Laboratory data

Co (Fm-3m): Enthalpy absorbed when cobalt transforms from hcp to fcc on heating through the transition near 417 °C (positive: fcc lies above hcp), average for single crystals by measurement -> value 113 cal/mol
NaBr (Fm-3m): Enthalpy of mixing of the equimolar rock-salt solid solution NaBr0.5Cl0.5 (half of the Br replaced by Cl) from pure NaBr and NaCl, per mole of formula units; positive means heat is absorbed on mixing by measurement -> value 335 cal/mol